Crystal & Symmetry & Theory & Remark & Result & experiment \\
\hline
alpha-SnSe & Pnma & r2SCAN and r2SCAN+rVV10 & - & high-frequency relative permittivity 15.0; ionic permittivity 15.4; refractive index n 3.88; linear birefringence 0.259; sub-bandgap reflectance 0.348; optical polarizability 10.7 Å³ per formula unit & electronic permittivity = 16 (single crystal, along c, 295 K, far-infrared reflectance), refractive index = 3.8 (at 589 nm) \\
MnInAlSe4 & I-4 & HSE06 hybrid DFT & - & high-frequency relative permittivity 5.75; refractive index n 2.40; linear birefringence 0.005; sub-bandgap reflectance 0.169; optical polarizability 27.1 Å³ per formula unit & - \\
jarandolite CaB$_3$O$_4$(OH)$_3$ & - & HSE06 hybrid DFT & - & high-frequency relative permittivity 2.55; refractive index n 1.60; linear birefringence 0.052; sub-bandgap reflectance 0.053; optical polarizability 9.86 Å³ per formula unit & - \\
BaLaCuTe$_2$Se & No. 63 & r2SCAN and r2SCAN+rVV10 & - & high-frequency relative permittivity 7.65; ionic permittivity 6.82; refractive index n 2.77; linear birefringence 0.106; sub-bandgap reflectance 0.220; optical polarizability 30.3 Å³ per formula unit & - \\
Cs2TiGe3O9 & P63/m & HSE06 hybrid DFT & - & high-frequency relative permittivity 3.29; refractive index n 1.81; linear birefringence 0.079; sub-bandgap reflectance 0.084; optical polarizability 24.3 Å³ per formula unit & - \\
Sr7CaRh2O12 & R32 & PBEsol+U & - & high-frequency relative permittivity 6.34; ionic permittivity 10.4; refractive index n 2.52; linear birefringence 0.108; sub-bandgap reflectance 0.186; optical polarizability 47.5 Å³ per formula unit & - \\
Y$_2$Cu$_2$O$_5$ & No. 12 & r2SCAN and HSE06 & - & high-frequency relative permittivity 4.68; ionic permittivity 11.2; refractive index n 2.16; linear birefringence 0.431; sub-bandgap reflectance 0.135; optical polarizability 14.4 Å³ per formula unit & - \\
cryolite-type sodium hexafluorogallate & - & r2SCAN meta-GGA & - & high-frequency relative permittivity 1.92; ionic permittivity 5.15; refractive index n 1.39; linear birefringence 0.003; sub-bandgap reflectance 0.026; optical polarizability 6.77 Å³ per formula unit & - \\
NaTiF4 & Pbcn & r2SCAN+U and HSE06 & - & high-frequency relative permittivity 2.08; ionic permittivity 4.43; refractive index n 1.44; linear birefringence 0.011; sub-bandgap reflectance 0.033; optical polarizability 5.02 Å³ per formula unit & - \\
Ba$_2$OS & No. 31 & HSE06 hybrid DFT & - & high-frequency relative permittivity 4.08; refractive index n 2.02; linear birefringence 0.012; sub-bandgap reflectance 0.114; optical polarizability 13.0 Å³ per formula unit & - \\
SrMgH4 & Cmc21 & HSE06 hybrid DFT & - & high-frequency relative permittivity 3.78; refractive index n 1.94; linear birefringence 0.022; sub-bandgap reflectance 0.103; optical polarizability 8.54 Å³ per formula unit & - \\
cubic sodium hexahydroaluminate & - & r2SCAN meta-GGA & has imaginary modes & high-frequency relative permittivity 3.01; refractive index n 1.73; linear birefringence 0.000; sub-bandgap reflectance 0.072; optical polarizability 10.9 Å³ per formula unit; largest ω$_{LO}$ among the polar modes 1619 1/cm & - \\
YHSe & P-6m2 & HSE06 hybrid DFT & - & high-frequency relative permittivity 7.60; refractive index n 2.76; linear birefringence 0.010; sub-bandgap reflectance 0.219; optical polarizability 8.21 Å³ per formula unit & - \\
BaMg$_2$BiSb & No. 156 & r2SCAN and r2SCAN+rVV10 & - & high-frequency relative permittivity 9.58; ionic permittivity 5.51; refractive index n 3.09; linear birefringence 0.003; sub-bandgap reflectance 0.262; optical polarizability 29.1 Å³ per formula unit & - \\
Zn$_2$BeO$_3$ & No. 44 & HSE06 hybrid DFT & - & high-frequency relative permittivity 3.51; refractive index n 1.87; linear birefringence 0.023; sub-bandgap reflectance 0.092; optical polarizability 6.46 Å³ per formula unit & - \\
CeCuS$_2$ & No. 14 & r2SCAN and PBEsol+U & - & high-frequency relative permittivity 9.85; ionic permittivity 11.2; refractive index n 3.14; linear birefringence 0.169; sub-bandgap reflectance 0.267; optical polarizability 14.4 Å³ per formula unit & - \\
Li$_3$NbO$_4$ (trilithium niobate) & No. 13 & HSE06 hybrid DFT & - & high-frequency relative permittivity 3.63; refractive index n 1.90; linear birefringence 0.173; sub-bandgap reflectance 0.097; optical polarizability 8.28 Å³ per formula unit & - \\
Ba$_2$IrTaO$_6$ & No. 225 & r2SCAN meta-GGA & - & high-frequency relative permittivity 5.99; ionic permittivity 13.1; refractive index n 2.45; linear birefringence 0.000; sub-bandgap reflectance 0.176; optical polarizability 19.9 Å³ per formula unit & - \\
monoclinic dimagnesium nickel tetrahydride & - & r2SCAN meta-GGA & - & high-frequency relative permittivity 6.69; ionic permittivity 9.78; refractive index n 2.59; linear birefringence 0.019; sub-bandgap reflectance 0.196; optical polarizability 10.4 Å³ per formula unit & - \\
BaAu$_2$(SO$_4$)$_4$ & No. 12 & r2SCAN meta-GGA & - & high-frequency relative permittivity 2.93; ionic permittivity 2.58; refractive index n 1.71; linear birefringence 0.437; sub-bandgap reflectance 0.069; optical polarizability 35.5 Å³ per formula unit & - \\
perovskite terbium scandate & - & HSE06 hybrid DFT & - & high-frequency relative permittivity 4.12; refractive index n 2.03; linear birefringence 0.050; sub-bandgap reflectance 0.116; optical polarizability 7.49 Å³ per formula unit & electronic permittivity = 4.2 (single crystal, oscillator fit of polarized infrared reflectivity); TbScO3 (Pnma): refractive index = 2.11 (film, ellipsometry at 400 nm) \\
rhombohedral perovskite lanthanum cobaltate & - & HSE06 hybrid DFT & - & high-frequency relative permittivity 6.21; refractive index n 2.49; linear birefringence 0.042; sub-bandgap reflectance 0.183; optical polarizability 8.45 Å³ per formula unit & - \\
Cu2MgSnS4 & I-42m & HSE06 hybrid DFT & - & high-frequency relative permittivity 6.25; refractive index n 2.50; linear birefringence 0.130; sub-bandgap reflectance 0.184; optical polarizability 25.1 Å³ per formula unit & - \\
CuGaZrSe$_3$ & No. 63 & r2SCAN meta-GGA & has imaginary modes & high-frequency relative permittivity 13.7; refractive index n 3.71; linear birefringence 0.553; sub-bandgap reflectance 0.331; optical polarizability 25.6 Å³ per formula unit; largest ω$_{LO}$ among the polar modes 248 1/cm & - \\
orthorhombic Li$_2$NiO$_2$ & - & r2SCAN+U & - & high-frequency relative permittivity 4.08; ionic permittivity 3.84; refractive index n 2.02; linear birefringence 0.304; sub-bandgap reflectance 0.114; optical polarizability 5.58 Å³ per formula unit & - \\
ordered Zr$_{0.75}$Ti$_{0.25}$O$_2$ & No. 206 & HSE06 hybrid DFT & - & high-frequency relative permittivity 5.18; lowest optical phonon frequency at Γ -71 1/cm; highest Γ-point phonon frequency including LO–TO splitting 771 1/cm & - \\
MoO(P$_2$O$_7$) & No. 12 & r2SCAN and r2SCAN+rVV10 & - & high-frequency relative permittivity 3.80; ionic permittivity 7.88; refractive index n 1.95; linear birefringence 0.331; sub-bandgap reflectance 0.104; optical polarizability 15.2 Å³ per formula unit & - \\
orthorhombic copper metagermanate & - & RPBE & it relaxed far from the starting structure & high-frequency relative permittivity 4.23 & electronic permittivity = 3 (along y, axis labelled y in source) \\
NiV$_3$O$_8$ & No. 1 & HSE06 hybrid DFT & - & high-frequency relative permittivity 5.62; refractive index n 2.37; linear birefringence 0.300; sub-bandgap reflectance 0.165; optical polarizability 19.8 Å³ per formula unit & - \\
Li2SeO4·H2O & P21 & r2SCAN meta-GGA & - & high-frequency relative permittivity 2.35; ionic permittivity 2.73; refractive index n 1.53; linear birefringence 0.038; sub-bandgap reflectance 0.044; optical polarizability 8.26 Å³ per formula unit & - \\
GaAl$_3$N$_4$ & No. 31 & r2SCAN meta-GGA & - & high-frequency relative permittivity 4.47; ionic permittivity 4.09; refractive index n 2.11; linear birefringence 0.042; sub-bandgap reflectance 0.128; optical polarizability 10.9 Å³ per formula unit & - \\
RbLiSO4 & P21/c & r2SCAN meta-GGA & - & high-frequency relative permittivity 2.22; ionic permittivity 3.61; refractive index n 1.49; linear birefringence 0.004; sub-bandgap reflectance 0.039; optical polarizability 7.23 Å³ per formula unit & - \\